DFT results

- InSe (space group No. 139): LDA volume per atom 23.5 Å³ per atom
- LaMgPd4Ga2 (space group No. 166): r2SCAN volume per atom 17.9 Å³ per atom
- Hf4NiAl (space group No. 97): HSE06 volume per atom 19.1 Å³ per atom
- ZrMoS2Te2 (space group P3m1): rVV10 volume per atom 24.5 Å³ per atom
- Sr2ZnPBi (space group No. 36): r2SCAN volume per atom 29.2 Å³ per atom
- CrOsO4 (space group I41md): r²SCAN+rVV10 volume per atom 10.2 Å³ per atom
- rock-salt ZnS (space group Fm-3m): HSE06 volume per atom 16.4 Å³ per atom; vs observed: ZnS (4-layer polytype, P63mc): volume 19.81 Å³/atom (diffraction)
- RhPdPt2 (space group P4/mmm): r2SCAN volume per atom 14.8 Å³ per atom
- CsNbTeO6 (space group P312): r2SCAN volume per atom 18.3 Å³ per atom
- matlockite-type BaClF (space group P4/nmm): vdW-DF-cx volume per atom 22.7 Å³ per atom; vs observed: volume 23.25 Å³/atom (diffraction)
- Al2AsSb (space group No. 115), -1% uniaxial strain parallel to [110]: HSE06 volume per atom 25.9 Å³ per atom
- Pb5HgSe6 (space group No. 12), biaxially strained by +1.5% in the (001) plane: r2SCAN volume per atom 28.9 Å³ per atom
- BaSr2I6 (space group C2/m): r²SCAN+rVV10 volume per atom 47.3 Å³ per atom
- In6BiSbTe4 (space group No. 12): r2SCAN volume per atom 29.8 Å³ per atom
- SiGe (space group No. 186): PBEsol volume per atom 21.2 Å³ per atom
- Ba2La2CuAgO8 (space group No. 38): PBEsol volume per atom 14.4 Å³ per atom
- SrFe2Rh3 (space group P6/mmm): r2SCAN volume per atom 17.2 Å³ per atom
- Sc2PdCu2 (space group P4/mbm): PBEsol volume per atom 16.1 Å³ per atom
- RbLaS2 (space group R-3m): WC volume per atom 30.0 Å³ per atom; vs observed: volume 30.54 Å³/atom (293 K, diffraction)
- CdY2Ag (space group P4/mmm), -1.2% biaxial strain in the (001) plane: PBEsol volume per atom 23.9 Å³ per atom
- BaCaGa2Al2 (space group P-3m1): r2SCAN volume per atom 26.6 Å³ per atom
- NbNiTe5 (space group No. 63): r²SCAN+rVV10 volume per atom 26.6 Å³ per atom
- Mg4La2PtPd (space group No. 38): PBEsol volume per atom 22.9 Å³ per atom
- NbWGa (space group No. 107): PET-OMat-S (machine-learned potential) volume per atom 16.6 Å³ per atom